Simulation summary

According to r2SCAN+D4, HfTi2Se2S4 [Cm] has a volume of 21.7 Å³/atom. According to r²SCAN, AlBNAs [R3m] (+2.4% isotropic strain within the (10-10) plane) has a volume of 12.9 Å³/atom. At the r²SCAN level, tungsten [Im-3m] shows a volume of 16.0 Å³/atom. Measurements on it find a volume of 15.85 Å³/atom (diffraction). At the r²SCAN level, Li2Ti3Al5 [P4/mmm] shows a volume of 15.5 Å³/atom. According to r²SCAN, ThGeO4 [Ama2] (no spin) has a volume of 13.9 Å³/atom. Experiment gives ThGeO4 (I41/amd) a volume of 14.24 Å³/atom (diffraction). At the rigid-ion Morse (force field) level, B1 strontium oxide (+1% isotropic strain within the (111) plane) shows a volume of 17.2 Å³/atom. Measurements on unstrained SrO (Fm-3m) find a volume of 17.19 Å³/atom (298 K, diffraction). According to r2SCAN+rVV10, brucite MgH2O2 [P-3m1] (+1% biaxial strain in the (0001) plane) has a volume of 7.9 Å³/atom. As measured, unstrained MgH2O2 (P-3m1) has a volume of 8.20 Å³/atom (diffraction). At the r²SCAN level, layered antiperovskite Na4OI2 shows a volume of 24.5 Å³/atom. Experimentally, it has a volume of 24.67 Å³/atom (diffraction). According to MACE-MPA-0 (machine-learned potential), B2 MgY has a volume of 27.6 Å³/atom. In the lab, it shows a volume of 27.20 Å³/atom (diffraction). At the r2SCAN+rVV10 level, 3R-ZrCl2 [R3m] shows a volume of 21.4 Å³/atom. When it is measured, the volume is 21.33 Å³/atom (diffraction). At the PBEsol level, rock-salt lead selenide [Fm-3m] shows a volume of 28.4 Å³/atom. In the lab, it shows a volume of 28.71 Å³/atom (diffraction). According to PET-OMAD-S (machine-learned potential), Al2SbP [P3m1] has a volume of 24.5 Å³/atom. At the PBE level, La2Be2O4Te [C222] shows a volume of 15.5 Å³/atom. According to r²SCAN, SrTh4O9 [I-4] has a volume of 16.0 Å³/atom. At the PET-OMAD-S (machine-learned potential) level, Ti2VCN2 [I4mm] shows a volume of 9.2 Å³/atom. According to AM05, TaMoCO [P3m1] has a volume of 10.7 Å³/atom.